Simulation summary

With r2SCAN+U, we obtain for nickel metavanadate (NiV2O6) (space group C2/c, monoclinic) a vibrational entropy at 50 K of 12.6 J/(mol K), a vibrational entropy at 100 K of 45.0 J/(mol K), a vibrational entropy at 200 K of 116.1 J/(mol K), a vibrational entropy at 298 K of 175.5 J/(mol K), a vibrational entropy at 600 K of 304.2 J/(mol K) and a vibrational entropy at 1000 K of 411.3 J/(mol K).
Calculations on CaIrB2O6 (space group R-3, rhombohedral) with r²SCAN yield a vibrational entropy at 50 K of 8 J/(mol K), a vibrational entropy at 100 K of 33 J/(mol K), a vibrational entropy at 200 K of 93 J/(mol K), a vibrational entropy at 298 K of 148 J/(mol K), a vibrational entropy at 600 K of 278 J/(mol K) and a vibrational entropy at 1000 K of 392 J/(mol K).
With r²SCAN, we obtain for SrBaO2 (space group R-3m, rhombohedral) a vibrational entropy at 50 K of 12.8 J/(mol K), a vibrational entropy at 100 K of 41.6 J/(mol K), a vibrational entropy at 200 K of 91.6 J/(mol K), a vibrational entropy at 298 K of 126.8 J/(mol K), a vibrational entropy at 600 K of 193.6 J/(mol K) and a vibrational entropy at 1000 K of 244.0 J/(mol K).
Calculations on Mg2K2Si2O7 (space group P-31m, trigonal) with r²SCAN yield a vibrational entropy at 50 K of 6 J/(mol K), a vibrational entropy at 100 K of 39 J/(mol K), a vibrational entropy at 200 K of 130 J/(mol K), a vibrational entropy at 298 K of 211 J/(mol K), a vibrational entropy at 600 K of 395 J/(mol K) and a vibrational entropy at 1000 K of 550 J/(mol K).
With r2SCAN+rVV10, we obtain for Ru2Rb3Cl9 (space group P6_3/mmc, hexagonal) a vibrational entropy at 50 K of 81 J/(mol K), a vibrational entropy at 100 K of 202 J/(mol K), a vibrational entropy at 200 K of 386 J/(mol K), a vibrational entropy at 298 K of 512 J/(mol K), a vibrational entropy at 600 K of 748 J/(mol K) and a vibrational entropy at 1000 K of 924 J/(mol K).
With r²SCAN, we obtain for ZnBa2Se2F2 (space group P-4m2, tetragonal) a vibrational entropy at 50 K of 32.2 J/(mol K), a vibrational entropy at 100 K of 95.2 J/(mol K), a vibrational entropy at 200 K of 192.5 J/(mol K), a vibrational entropy at 298 K of 256.9 J/(mol K), a vibrational entropy at 600 K of 375.9 J/(mol K) and a vibrational entropy at 1000 K of 464.1 J/(mol K).
Calculations on t-tellurium (Te) with r2SCAN+rVV10 yield a vibrational entropy at 50 K of 10.6 J/(mol K), a vibrational entropy at 100 K of 23.5 J/(mol K), a vibrational entropy at 200 K of 39.4 J/(mol K), a vibrational entropy at 298 K of 49.1 J/(mol K), a vibrational entropy at 600 K of 66.4 J/(mol K) and a vibrational entropy at 1000 K of 79.1 J/(mol K). Experimentally, it has a standard entropy of 49.7 J/(mol K) (298.15 K, evaluated compilation).
Calculations on Cr2MgSe4 (space group Fd-3m, cubic) with r²SCAN yield a vibrational entropy at 50 K of 18.2 J/(mol K), a vibrational entropy at 100 K of 65.8 J/(mol K), a vibrational entropy at 200 K of 153.3 J/(mol K), a vibrational entropy at 298 K of 215.6 J/(mol K), a vibrational entropy at 600 K of 332.5 J/(mol K) and a vibrational entropy at 1000 K of 420.7 J/(mol K).